First-principles data

Q: What does DFT (PBEsol) give for ordered CrSe0.5Te0.5 in Pmn21 (uniaxially strained by +1.6% along [100])?
A: The a-axis lattice constant is 3.865 Å, the b lattice parameter is 6.145 Å, the lattice parameter c is 6.516 Å, the ρ is 6.664 g/cm3, the mean nearest-neighbor separation is 2.629 Å and the shortest Se nearest-neighbour distance is 2.588 Å.

In the lab, SiO2 (P3121) shows a formation enthalpy of -910.9 kJ/mol (298 K, Kubaschewski thermochemical tables).
Q: What does DFT (r2SCAN) give for SiO2 in I-4m2?
A: The E_f is -2.98 eV atom⁻¹.

Q: What does DFT (r2SCAN) give for MnNiAl2 in P4/mmm (remark: doubtful)?
A: The V/N is 12.7 Å³/atom.

Q: What does DFT (r2SCAN) give for Ta2NiP in Pnma?
A: The ρ is 13.17 g/cm3, the signed distance to the hull of all other phases (positive above) is -5 meV/atom, the cohesive energy is 6.75 eV atom⁻¹ and the DOS at the Fermi level is 0.45 per eV per atom.

Task: estimate the DFT (PBEsol) result for fluorite-type AuIn2.
Answer: bulk modulus B 72 GPa

Experiment gives ZnS (2H, P63mc) at ambient pressure a band gap of 3.91 eV (2 K, gap at Gamma).
Q: What does DFT (PBE) give for 2H-zinc(II) sulfide (at 4 GPa)?
A: The calculated direct gap Eg,dir is 2.493 eV.

Task: estimate the DFT (r2SCAN) result for KNbWO6 in P2.
Answer: total magnetic moment per atom 0.00 μB/atom

Task: estimate the DFT (PBEsol) result for ordered Zn0.25Cd0.75Te in P-43m.
Answer: V/N 32.6 Å³/atom

Q: What does PW91 give for a (010)-oriented HfNbN2 surface in C2/m (7.7 Å thick layer) (remark: doubtful: it includes the strain energy of another functional's geometry)?
A: The γ_surf is 2.55 J m-2.

Q: What does DFT-LDA give for D022 vanadium trialuminide (uniaxially strained by +4.5% along [110]) (remark: doubtful)?
A: The DOS within ~0.2 eV of EF is 0.208 states/eV per atom.

Task: estimate the SevenNet-l3i5 (machine-learned potential) result for Mo2CGe in P-6m2.
Answer: elastic tensor component C44 50.76 GPa, ν (Hill average) 0.349, longitudinal acoustic velocity (polycrystalline average) 5.744 km/s, speed of sound (shear waves, polycrystal) 2.768 km/s and θD from the mean sound velocity 391.1 K

Q: What does DFT (r2SCAN) give for L12 ScAl3 in Pm-3m?
A: The calculated bandgap energy is 0.00 eV.

Task: estimate the r2SCAN+rVV10 result for Cs4Sn3Br12 in R-3m.
Answer: V/N 36.5 Å³/atom

Task: estimate the r2SCAN+rVV10 result for LiSbO2 in C2/c.
Answer: lowest optical phonon frequency at Γ 116 cm-1 and highest zone-centre vibrational frequency including the LO shift 673 cm-1

Q: What does PBE+D3(BJ) give for a two-dimensional (2D) nanosheet of ordered WS0.5Se1.5 in P2/m (1 monolayer)?
A: The cleavage energy is 0.58 J m-2.

Task: estimate the r2SCAN+rVV10 result for Ba4RhBi in R-3m.
Answer: ρ 5.70 g/cm3, signed distance to the hull of all other phases (positive above) 87 meV/atom, cohesive energy 3.43 eV atom⁻¹ and DOS at the Fermi level 0.60 per eV per atom